GaS9SbSm4 [Aea2]
functional: rVV10
a-axis length: 13.827 angstrom
length of lattice vector b: 14.187 angstrom
unit-cell edge length c: 14.373 angstrom
experiment: a = 13.64, b = 13.983, c = 14.166 Å (293 K, diffraction, on the paper's own axes)

Mn3TeO8 [C2/m]
functional: DFT-r2SCAN
remark: not the ground state
a-axis length: 9.298 angstrom
length of lattice vector b: 5.865 angstrom
unit-cell edge length c: 4.650 angstrom

HfS4Sn [P3m1], +1.5% uniaxial strain along [1-100]
functional: HSE06+D3
a-axis length: 3.671 angstrom
unit-cell edge length c: 12.13 angstrom
ρ_calc: 5.037 g/cm3
mean nearest-neighbour distance: 2.543 angstrom
shortest center-to-vertex distance in the S coordination polyhedron: 2.536 angstrom
maximum distance from S to its first-shell neighbors: 2.574 angstrom

ordered InP0.25As0.75 [R-3m]
functional: DFT-r2SCAN
a-axis length: 3.981 angstrom
unit-cell edge length c: 39.15 angstrom